First-principles data

compound	symmetry	case	expt.	functional	calculated minimum direct band gap [eV]
vacancy-ordered double perovskite Rb2SnCl6	-	-	optical gap = 4.42 eV (powder, diffuse reflectance)	SCAN	3.011
TlSe-type TlInTe2	I4/mcm, no. 140	with the lattice vectors of TlInSe2	-	HSE06	0.544
Sc2GaN3	P-3m1	-	-	LDA	1.917
ordered In0.75Al0.25P	Cm, no. 8	-2.4% axial strain in the [001] direction	In0.75Al0.25P (alloy, P63mc): band gap = 2.05 eV (nanostructure, 300 K, cathodoluminescence)	PBE	0.957
BN	P-6m2	at 1.5 GPa	BN (hexagonal (layered), P63/mmc): smallest direct gap = 6.42 eV (film, 300 K, photocurrent excitation spectroscopy)	PBE0	6.527
CdCl2	R-3m, no. 166	free-standing 2D crystal, 3 layers thick	bulk CdCl2 (R-3m): band gap = 6.4 eV (single crystal, near-normal-incidence reflectance)	HSE06@PBE	4.938
HfSiC2	P63mc, no. 186	(10-10) biaxial strain, ε = +1%	-	PBE+SOC	0.967
ZrSiC2	P3m1, no. 156	biaxially strained by +2% in the (0001) plane, cell otherwise fixed	-	PBE	0.918